First-principles data

[PBEsol] tetragonal In (I4/mmm), +1.5% biaxial strain in the (001) plane: intrinsic resistivity at 300 K = 9 μΩ cm [experiment: unstrained In (I4/mmm): resistivity 8.4 μΩ cm (273 K, pure, annealed)]
[PBEsol] fcc Pd, +0.75% biaxial strain in the (001) plane: intrinsic resistivity at 300 K = 8 μΩ cm [experiment: unstrained Pd (Fm-3m): resistivity 10.54 μΩ cm (polycrystal, 293 K, handbook value)]
[PBEsol] tetragonal SrSi₂: intrinsic resistivity at 300 K = 30 μΩ cm
[r2SCAN] orthorhombic YbPb₂ (Cmmm): intrinsic resistivity at 300 K = 24 μΩ cm
[PBEsol] rhombohedral Ni₃CdInS₂ (R3̄m): intrinsic resistivity at 300 K = 18 μΩ cm
[r2SCAN] rock-salt ZrC, +3.38% shear strain between [110] and [001]: intrinsic resistivity at 300 K = 18 μΩ cm [experiment: unstrained ZrC (Fm-3m): resistivity 42 μΩ cm (298 K)]
[r2SCAN] tetragonal TaMo₂ (I4/mmm): intrinsic resistivity at 300 K = 4 μΩ cm
[r2SCAN] L10 TiGa (P4/mmm): intrinsic resistivity at 300 K = 15 μΩ cm